Simulation summary

PBEsol predicts that B3 aluminum arsenide has a highest Γ-point phonon frequency of the simulation cell of 383.0 cm⁻¹. PBE gives NbPS in Immm, orthorhombic a mass density of 5.27 g/cc, an energy relative to competing phases of 58 meV atom⁻¹, an E_coh per atom of 5.36 eV atom⁻¹ and a Fermi-level density of states of 0.64 per eV per atom. As measured, NbPS (Immm) has a density of 5.29 g/cm³ (powder). LDA gives beta-cristobalite silica in I-42d, tetragonal ((001) in-plane biaxial strain of +2%) a V/N of 13.4 Å³ per atom. In the lab, unstrained SiO2 (P3221) shows a volume of 12.58 Å³/atom (298 K, diffraction). r²SCAN predicts that Mo2Ir3B4 in Cmmm, orthorhombic (NSP calculation) has a V/N of 11.1 Å³ per atom. r2SCAN+D4 predicts that PCl4 in P2_1, monoclinic has an energy relative to competing phases of 25 meV atom⁻¹. SevenNet-l3i5 (machine-learned potential) gives β-sodium azide a formation enthalpy of -0.16 eV atom⁻¹. Experiment gives it a formation enthalpy of 22 kJ/mol (298 K). PBE predicts that NiZn3 in P4/mmm, tetragonal has an electronic DOS in a window of about ±0.2 eV centered on the Fermi energy of 0.362 states/eV per atom and a Fermi-surface average of vF of 6.627 10⁵ m/s. LDA predicts that Pd3Rh in Pm-3m has an electronic DOS in a window of about ±0.4 eV centered on the Fermi energy of 1.665 states/eV per atom.